Computed values

Measurements on GaP (F-43m) find a band gap of 2.26 eV (300 K). Within GGA-PBE, GaP is found to have a computed Eg of 1.5 eV.
Interstitial Ni (Niᵢ) in RuTa₃C₃ (space group P4/mmm, no. 123) was studied in r²SCAN, where its interstitial nickel binding energy equals -3.42 eV, its V(host + one Ni atom) − V(host) equals 11.4 Å3 and its ΔM_tot of the cell on adding one Ni atom equals 0.00 Bohr magnetons.
Within VASP (RPBE), the Pt₃Sn overlayer on Ir(111) (+1% strain, 150 °C) is found to have an E_exch with layer 2 (minimum) of 0.72 eV, a CO–metal stretching vibration frequency in the atop geometry of 478 1/cm, a C–O stretching mode of atop-bound CO of 2072 1/cm, a desorption temperature (Td) of 242 K and a fractional surface coverage (θ) of CO of 0.006 ML.
Within r2SCAN+rVV10, CoYCl₆ (space group R3, no. 146) is found to have a crystallographic density Dx of 3.07 g/cm³ and a cohesive energy of 3.92 eV atom⁻¹.
BSb (space group F4̄3m, no. 216) was studied in r²SCAN, where its atomic volume equals 18 Å3/atom.
Ni₆MnGeTe (space group Amm2, no. 38) was studied in HSE06, where its computed Eg equals 0.0 eV.
In experiments on Cu2O (Pn-3m), the shear modulus is 10.35 GPa (Cu2O type, Hill average from single-crystal elastic constants, ultrasonic pulse), the Young's modulus is 30.12 GPa, the C11 is 126.1 GPa (cuprite, 293 K), the C12 is 100.3 GPa (pulse-echo) and the C44 is 13.6 GPa (cuprite, 293 K). cuprite Cu₂O was studied in r2SCAN+D4, where its VRH shear modulus G equals 6.52 GPa, its Young's modulus (Voigt–Reuss–Hill average) equals 19.24 GPa, its C11 equals 146.7 GPa, its C12 equals 126.3 GPa and its C44 equals 4.78 GPa.
Within GGA-PBEsol, TiW₇ (space group P4̄m2, no. 115) is found to have a crystallographic density Dx of 17.45 g/cm³, an average nearest-neighbor distance of 2.582 angstrom, a unit-cell edge length a of 5.042 angstrom, a lattice parameter c of 4.996 angstrom and an average nearest-neighbor distance at the 14-coordinate Ti site of 2.920 angstrom.
IrBr₂F₂ (space group Cmmm, no. 65) was studied in r2SCAN, from the optical spectrum, where its free-carrier plasma frequency ωp equals 2.49 eV.
Within r2SCAN+rVV10, averaged at 300 K, In₄Te₄SeS (space group P1, no. 1) is found to have a ⟨mh*⟩ of 0.54 m_e.
When Ir (Fm-3m) is measured, the volume is 14.15 Å³/atom (diffraction). Ir was studied in TPSS, where its atomic volume equals 14 Å3/atom.
Pb₂BaAs₂ (space group P3̄m1, no. 164) was studied in PET-MAD-S 1.6 (machine-learned potential), where its frequency of the lowest Γ-point optical mode (negative values denote imaginary frequencies) equals 53.04 1/cm.